{"compound": "tetragonal Ta2Ga", "space_group": "I4/mcm", "method": "r2SCAN meta-GGA", "calculated band gap [eV]": 0.00}
{"compound": "ZnInOF3", "space_group": "Amm2", "method": "HSE06 hybrid DFT", "calculated band gap [eV]": 3.89}
{"compound": "HfZr2TiO8", "space_group": "P-42m", "system": "+0.5% biaxial strain in the (100) plane", "method": "optPBE-vdW", "calculated band gap [eV]": 3.31}
{"compound": "monoclinic Ag3AmF8", "space_group": "C2/m", "method": "r2SCAN meta-GGA", "calculated band gap [eV]": 0.08}
{"compound": "Hf4InAl", "space_group": "P-6m2", "system": "on the lattice of Sc4InAl", "method": "rev-vdW-DF2", "calculated band gap [eV]": 0.00}
{"compound": "tetragonal Mn3V2O8", "space_group": "I-4", "method": "HSE06 hybrid DFT", "calculated band gap [eV]": 2.87}
{"compound": "tetragonal Na2UF8", "space_group": "I4/mmm", "method": "HSE06 hybrid DFT", "calculated band gap [eV]": 4.67}
{"compound": "hexagonal La3(TeO6)(BO3)", "space_group": "P63", "method": "HSE06 hybrid DFT", "calculated band gap [eV]": 5.50}
{"compound": "BaSrSc4O8", "space_group": "F-43m", "method": "HSE06 hybrid DFT", "calculated band gap [eV]": 5.03}
{"compound": "Rb2NaZnCl5", "space_group": "Cmc21", "method": "HSE06 hybrid DFT", "calculated band gap [eV]": 4.71}
{"compound": "SrHfSe3", "space_group": "Cmcm", "method": "DD-r²SCANH with spin-orbit coupling", "calculated band gap [eV]": 1.10}
{"compound": "trigonal Pb2H2O2ClBr", "space_group": "P3m1", "method": "GGA-PBEsol", "calculated band gap [eV]": 2.88}
{"compound": "MgCdSe2", "space_group": "P4/mmm", "method": "HSE06 hybrid DFT", "calculated band gap [eV]": 0.41}
{"compound": "monoclinic Gd5YN6", "space_group": "C2/m", "method": "r2SCAN meta-GGA", "calculated band gap [eV]": 0.00}
{"compound": "triclinic V3(P2O7)2", "space_group": "P-1", "method": "r²SCAN+U+rVV10", "calculated band gap [eV]": 0.18}
{"compound": "trigonal SbSI", "space_group": "P3m1", "method": "HSE06 hybrid DFT", "calculated band gap [eV]": 2.00, "experiment": "SbSI (paraelectric orthorhombic Pnma): band gap 1.89 eV (single crystal, 300 K, optical absorption spectroscopy)"}